DFT results

Cd4Te3Se (P-43m) by DFT (PBEsol) → theoretical density 5.793 g/cm3, ⟨dNN⟩ 2.721 angstrom, length of lattice vector a 6.393 angstrom, average nearest-neighbor distance around Te (CN = 4) 2.802 angstrom, average nearest-neighbor distance around Se (CN = 4) 2.672 angstrom
orthorhombic LiLu2Te3 (Immm) by anisotropic Eliashberg theory in PBEsol → critical temperature within the anisotropic Migdal–Eliashberg formalism 0.0 K
tetragonal CuGe2LaMn (I-4m2), double counting: fixed, kelvin: 600 by PBEsol+DMFT at 600 K with a fixed double counting, paramagnetic → theoretical paramagnetic-phase band gap from dynamical mean-field theory 0.0 eV, DMFT long-time local moment along one axis in the paramagnetic state, maximum over sites 3.3 μB, largest DMFT instantaneous local moment m_inst along the spin quantisation axis 3.52 μB
monoclinic AsMg2N3 (Cc) by hybrid DFT (HSE06) → mean atomic volume 11.8 Å^3/atom
Ca3SiO (I4/mmm), no spin by DFT (r2SCAN) → heat of formation -1.64 eV per atom
B33 NiZr by DFT (PBE) → mean atomic volume 16.8 Å^3/atom [lab value: volume = 16.65 Å³/atom (diffraction)]
β-tin (I41/amd), external pressure of 8 GPa by DFT (PBEsol) → bulk resistivity at room temperature 5.9 μΩ-cm [lab value: Sn (β (white tin), tetragonal, I41/amd) at ambient pressure: resistivity = 11.5 μΩ cm (293 K)]
BaPbLuTaO6 (R3) by DFT (r2SCAN) → mean atomic volume 14.7 Å^3/atom
GaAs–AlAs alloy (25% AlAs) with beryllium and tellurium doping levels of 10^18.35 and 10^17.4 cm⁻³, respectively, grown at 400 °C (anion share 1, hydrogen pressure 10^−1 bar) and post-annealed at 400 °C by r²SCAN → log₁₀ of the valence-band hole concentration in cm⁻³ 18.20, supersaturation Δμ -0.0735 eV
hexagonal AsPtTh (P63/mmc) by DFT (PBE) → theoretical band gap 0.00 eV
HfSnS2Se2 (P2/m), sheet, 1 layer by PBE+D3(BJ) → cleavage energy 0.36 J/m^2
tetragonal CoPt2Zn (I4/mmm) by DFT (r2SCAN) → maximum local moment m_max 2.13 μB, saturation magnetisation μ_0M_s 0.49 T, magnitude of the spin polarisation of the Fermi-level density of states 30 %, FM stabilisation energy against the most favourable competing order 31 meV per magnetic atom